Calculated properties

PBEsol predicts that CdZn3O4 (Cm) (on the lattice of MgZn3O4) has a direction-averaged hole mass mh (harmonic mean) of 0.257 m_0.

r²SCAN gives IrFeMnSi (F-43m) a net magnetization of 0.00 Bohr magnetons per atom.

HSE06 gives Ir2Sr3O9 (R-3c) a calculated E_gap of 2.24 eV.

r²SCAN predicts that the Ga6La(101) surface (P4/nbm) has a specific surface energy of 0.85 J/m^2.

r²SCAN gives the (112) surface of IrCuGa2 (P4/mmm) a specific surface energy of 0.91 J/m^2.

r²SCAN gives Ag2S2O7 (P-1) a phonon free energy at 50 K of 82 meV/atom, a phonon free energy at 100 K of 78 meV/atom, a phonon free energy at 200 K of 64 meV/atom, a phonon free energy at 298 K of 42 meV/atom, a phonon free energy at 600 K of -58 meV/atom and a phonon free energy at 1000 K of -242 meV/atom.

r2SCAN+rVV10 predicts that P-3m1 BaMg2As2(0001) with a Fm-3m Ca(111) overlayer (remark: this method failed a lab check: work of separation) has a work of separation per unit area of 0.966 J/m^2.

r2SCAN+rVV10 predicts that Bi2TmK3S6 (C2/m) (remark: 4f levels left out) has a ΔE_hull of 0.0 meV/atom, a ρ_calc of 4.76 g cm⁻³ and a formation energy E_f calculated with spin–orbit coupling (SOC) of -1.321 eV atom⁻¹.

r2SCAN+rVV10 with HSE06 band edges predicts that H in an interstitial position in K2CsSb (Fm-3m) (remark: further charges may be stable) has an emission linewidth at 300 K for hole capture by the -1 charge state of 0.42 eV.

PBEsol predicts that Na6GeSO8 (I41/amd) has a calculated minimum direct band gap of 2.718 eV.

r²SCAN predicts that ZnCuTi (P4/nmm) has an unscreened Drude plasma energy of 5.04 eV, a lowest of the three principal unscreened plasma energies of 4.13 eV, an energy of the lowest plasmon mode of 14.53 eV, a Q_LSP (−ε′/ε″) at 633 nm of 0.21, a solar-weighted absorptance of an optically thick sample of 36 % and a visible light transmittance of a 10 nm film of 15 %.

TM predicts that the PtK2H4(100) surface (P4_2/mnm) (13.9 Å slab) has a CBM depth below vacuum of 1.80 eV.

r²SCAN gives CuSiO3·H2O dioptase an elastic stiffness constant C15 of 5.6 GPa.

PBEsol predicts that Hf2GeSiO8 (P-4m2) (+1.5% biaxial strain in the (001) plane) has a (001) out-of-plane strain of -1.494 %.

r2SCAN+rVV10 shifted to the HSE06 gap predicts that hexagonal K3Bi (P63/mmc) has a refractive index in the long-wavelength limit of 2.81, a high-frequency dielectric constant of 7.89, a RI at 589 nm of 2.90, a long-wavelength birefringence of 0.193, a Δn at 589 nm of 0.392 and a lowest photon energy with direct absorption coefficient α_dir ≥ 1 μm⁻¹ of 0.62 eV.

r2SCAN+U gives Cu3Ca2O5 (Immm) a V/N of 11.3 A^3/atom.

As measured, CuCl (F-43m) has a Debye temperature of 180 K (from elastic constants, from measured elastic constants with the piezoelectric term). r²SCAN gives CuCl (Pa-3) a maximum phonon frequency of 260 cm-1, a mean vibrational frequency of 144 cm-1, a Debye temperature ΘD based on the mean phonon frequency ⟨ω⟩ of 276 K, a width of the largest phonon bandgap of 29 cm-1, a zero-point vibrational energy of 26.8 meV/atom and a specific isochoric heat capacity cv at T = 298 K of 0.480 J g⁻¹ K⁻¹.

r2SCAN+rVV10 gives F-43m CuBr(110) on P-4m2 AlInAs2(100) [zincblende (110)], fit 3 a work of separation per unit interface area of 0.76 J/m^2, a shortest cross-interface distance d_min of 2.30 Å and an interface dipole of -0.22 eV.

r2SCAN+rVV10 gives NaRbAt2 (R-3m) a valence-band separation Ev1 − Ev2 of 0.00 eV.

PET-OMat-S (machine-learned potential) gives ZrCr3Al2C2 (P3m1) a bulk elastic modulus of 136 GPa.

rVV10 predicts that PtTiHfS6 (P3m1) has a V/N of 20.7 A^3/atom.

r2SCAN+rVV10 predicts that Y6KO6 (I4/mmm) has a ρ_calc of 3.52 g cm⁻³, an E_hull (compound itself excluded from the hull) of 96 meV/atom, a cohesion energy of 6.31 eV atom⁻¹ and a DOS at the Fermi level of 0.37 per eV per atom.

r²SCAN gives the Pd7Mn(010) surface (Cmmm) (2 Pd termination above 2 Pd and 2 Pd and, on the other side, MnPd termination above 2 Pd) a mean specific surface energy of 1.82 J/m^2 and a tensile surface stress averaged over both faces and all in-plane directions of 1.4 N/m.

r²SCAN predicts that AuAg4Mg (C2/m) has an average Bader volume per Mg atom of 6.1 Å^3, an average Bader volume per Ag atom of 19.0 Å^3 and an average Bader volume per Au atom of 22.3 Å^3.